Simulation summary

| compound | symmetry | case | method | volume [Å³ per atom] | measured |
|---|---|---|---|---|---|
| SnPbSSe | P2/m | (010) plane strained biaxially by +1.6% | SOGGA | 26.1 | - |
| Ta5KO13 | Pbcm | - | DFT (r2SCAN) | 13.5 | volume = 13.38 Å³/atom (diffraction) |
| MgNi2Ga | Fm-3m | - | DFT (r2SCAN) | 12.5 | - |
| Li4CrSbPo2O12 | P1 | - | DFT (r2SCAN) | 11.2 | - |